Simulation summary

the RPA on formation and cohesion (on r2SCAN's orbitals) predicts that Tl$_2$HgSnSe$_4$ (I$\bar{4}$2m) has a cohesive energy in the random-phase approximation of 2.65 eV/atom.
r2SCAN gives the (100) surface of CuMnFeS4 (P4122) (ending in half a plane of S over half a plane of Mn, half a plane of S and Cu2MnFeS4) a magnetic moment within the atomic spheres of the uppermost Mn atoms of 3.22 μB and a magnetic moment within the atomic spheres of the uppermost Fe atoms of 2.83 μB.
r2SCAN predicts that a Sn$_4$GeSi$_3$(211) slab (P$\bar{4}$3m) (remark: may be polar) has a surface energy σ of 1.03 J m⁻².
r2SCAN+rVV10 gives C$_{20}$H$_{18}$F$_4$N$_2$NiO$_6$ (P$\bar{1}$) an elastic stiffness constant C$_{44}$ of 10.2 GPa, an elastic stiffness constant C$_{55}$ of 15.1 GPa, an elastic stiffness constant C$_{66}$ of 9.1 GPa, an elastic stiffness constant C$_{14}$ of 3.5 GPa, an elastic stiffness constant C$_{15}$ of -8.3 GPa and an elastic stiffness constant C$_{16}$ of -3.6 GPa.
r2SCAN predicts that Sc8PdGa2 (C2/m) has an occupation n_4p per Ga atom of 2.9 and an occupied Ga 4p band centre relative to E$_F$ of -1.99 eV.
r2SCAN+U predicts that InVO(PO$_4$) (P$\bar{1}$) has a mean Bader charge on indium atoms of 1.43 e, a mean Bader charge on vanadium atoms of 2.02 e, a mean Bader charge on phosphorus atoms of 3.88 e and a mean Bader charge on oxygen atoms of -1.47 e.
PET-OMat-S (machine-learned potential) gives Au2Ga (Pnma) (remark: doubtful: the cells may differ in a second way, such as a distortion that only some of them made, so their differences needn't come from the stated change) a mean atomic volume of 18.0 Å³ per atom. As measured, Au2Ga (Cmc21) has a volume of 16.81 Å³/atom (diffraction).
r2SCAN gives La$_2$NiSb$_4$ (P$\bar{4}$m2) a phonon energy ħω below which 50% of the resistivity ρ(77 K) arises of 11 meV.
r2SCAN+rVV10 predicts that C$_9$H$_9$CrNO$_7$ (Cc) has a calculated band gap E$_g$ of 2.85 eV.
r2SCAN predicts that a random solid solution of CuAl$_{0.1}$Sc$_{0.9}$O$_2$ (R$\bar{3}$m) has a mean atomic volume of 12.4 Å³ per atom.
r2SCAN+rVV10 predicts that CsK$_3$Tl$_2$Cl$_6$ (C2/m) has an energy above the convex hull of 29 meV per atom, an E$_{coh}$ per atom of 3.25 eV/atom, a mass density of 3.69 g/cm³ and an E$_{form}$ (SOC) of -1.881 eV/atom.
r2SCAN predicts that Y$_2$ScIn (P4/mmm) has an ω$_p$ of 2.63 eV, a root mean square (RMS) electron velocity on the Fermi surface of 2.98 ×10⁵ m/s, a resistivity–mean free path product (ρλ) of 24.6 ×10⁻¹⁶ Ω m², a ħω_p,min of 2.57 eV, a maximum plasma frequency of 2.74 eV and a figure of merit ρλ along the optimal transport axis of 22.5 ×10⁻¹⁶ Ω m².
r2SCAN gives LiLaPdGe$_2$ (I$\bar{4}$m2) an asymmetry parameter η of the Pd EFG tensor of 0.00, an absolute value of eQV_zz/h at the palladium nucleus of 9.28 MHz, a highest NQR transition frequency for Pd of 2.78 MHz, a germanium electric field gradient (V$_{zz}$) of 5.83 ×10²¹ V/m², an asymmetry parameter η of the Ge EFG tensor of 0.63 and an absolute value of eQV_zz/h at the germanium nucleus of 27.6 MHz.
MACE-MPA-0 (machine-learned potential) predicts that K2NiF4-type Sr$_2$VO$_4$ ((100) plane strained biaxially by -1.5%, remaining dimensions unchanged) has a strain energy E$_s$ of 5.343 meV per atom and a mean in-plane stress σ$_∥$ (positive = tensile) of -4.342 GPa.
r2SCAN predicts that Y$_6$C$_2$Se$_3$S (C2/m) has a carbon electric field gradient (V$_{zz}$) of -0.24 ×10²¹ V/m², an asymmetry parameter η of the C EFG tensor of 0.77, a sulfur electric field gradient (V$_{zz}$) of 1.02 ×10²¹ V/m², an asymmetry parameter η of the S EFG tensor of 0.58, an absolute value of eQV_zz/h at the sulfur nucleus of 1.71 MHz and a highest NQR transition frequency for S of 0.901 MHz.
r2SCAN predicts that La$_2$Ir$_2$Cu (C2/c) has an imaginary part of the dielectric constant due to interband transitions at 3 eV of 17 and an imaginary part of the dielectric constant due to interband transitions at 5 eV of 9.2.
r2SCAN+rVV10 shifted to the HSE06 gap predicts that PtTe$_2$F (C2/m) has a calculated absorption onset energy minus bandgap of 0.02 eV, an optical absorption edge at 10 μm⁻¹ (direct transitions only) of 1.13 eV, a direct optical absorption coefficient α at λ = 589 nm of 42 per μm and an ideal solar cell efficiency for a 0.5 μm thick absorber with direct absorption only of 20.1 %.
r2SCAN+rVV10 gives C$_{15}$H$_{16}$BrNO$_5$ (P$\bar{1}$) a formation energy from the elements of -0.20 eV/atom.
HSE06 + SOC gives p-type conduction in silver metaborate (Cc) a S at carrier concentration 1e+18 cm⁻³ and T = 900 K of 695 μV/K, a S at carrier concentration 1e+19 cm⁻³ and T = 900 K of 497 μV/K, a S at carrier concentration 1e+20 cm⁻³ and T = 900 K of 299 μV/K and a S at carrier concentration 1e+21 cm⁻³ and T = 900 K of 113 μV/K.
r2SCAN gives a Li$_2$EuGeS$_4$(110) slab (I$\bar{4}$2m) (half a plane of Li termination above S, from the bulk band edges) a VBM depth below vacuum of 3.32 eV.
r2SCAN with HSE06 band edges predicts that Mg2ZnS3 (Cc) has a p-type pinning level above the valence band edge of 0.28 eV and an E$_C$ − E$_F$ at the n-type dopability limit of 0.12 eV.
r2SCAN+U predicts that BaMnSi3O9 (P-6c2) has a formation energy from the elements of -2.93 eV/atom.
r2SCAN+rVV10 predicts that a lutetium orthoaluminate perovskite(010) slab has a surface ionization potential (semilocal DFT) of 5.86 eV and a surface χ (semilocal DFT) of -0.89 eV.
r2SCAN+U gives La$_2$ZnCrO$_6$ (P$\bar{1}$) an elastic stiffness constant C$_{24}$ of -28.3 GPa, an elastic stiffness constant C$_{25}$ of 11.1 GPa, an elastic stiffness constant C$_{26}$ of 11.7 GPa, an elastic stiffness constant C$_{34}$ of -2.7 GPa, an elastic stiffness constant C$_{35}$ of -7.0 GPa and an elastic stiffness constant C$_{36}$ of 10.0 GPa.
r2SCAN + SOC predicts that electrons in BaO2 (C2/c) has a highest power factor normalised by the relaxation time at 300 K of 9.7 ×10¹⁰ W/(m K² s), a highest power factor normalised by the relaxation time at 600 K of 31 ×10¹⁰ W/(m K² s) and a highest power factor normalised by the relaxation time at 900 K of 53 ×10¹⁰ W/(m K² s).
r2SCAN+rVV10 predicts that Rb2MgSnS4 (I-4) has an E(VB) − E(VB−1) of 0.20 eV.
r2SCAN predicts that Mg3Pd2AgIn3 (P-62m) has a 400–700 nm absorption cross section per volume of a sphere in water in the small-particle limit of 16 μm²/μm³ and a 700–1350 nm absorption cross section per volume of a sphere in water in the small-particle limit of 3.2 μm²/μm³.
MACE-MPA-0 (machine-learned potential) predicts that CrTi2MoN4 (R3m) has a C$_{44}$ of 128.8 GPa, a Poisson's ratio (Hill) of 0.333, a longitudinal sound velocity v$_l$ (polycrystalline) of 7.715 km s⁻¹, an isotropic aggregate V$_S$ of 3.857 km s⁻¹ and a Debye characteristic temperature from elastic data of 608.1 K.
r2SCAN+rVV10 gives BiScSe$_2$ (R$\bar{3}$m) an imaginary part of the dielectric constant due to interband transitions at 3 eV of 13 and an imaginary part of the dielectric constant due to interband transitions at 5 eV of 6.9.
r2SCAN gives Sr$_3$Pd$_5$Al$_6$ (Pmmn) an ω$_p$ of 3.90 eV, a root mean square (RMS) electron velocity on the Fermi surface of 4.99 ×10⁵ m/s, a resistivity–mean free path product (ρλ) of 17.6 ×10⁻¹⁶ Ω m², a ħω_p,min of 2.10 eV, a maximum plasma frequency of 4.90 eV and a figure of merit ρλ along the optimal transport axis of 11.5 ×10⁻¹⁶ Ω m².
r2SCAN with HSE06 band edges predicts that an O vacancy (VO) in Cu$_2$ScInO$_4$ (P$\bar{3}$m1) (defect at 2d (1/3, 2/3, 0.41), optimal synthesis conditions for its formation) (remark: further charges may be stable) has a formation energy with the Fermi level at midgap of 2.57 eV.
r2SCAN+U gives TlBe$_2$WF$_8$ (R$\bar{3}$) an electron effective mass of 0.66 m₀.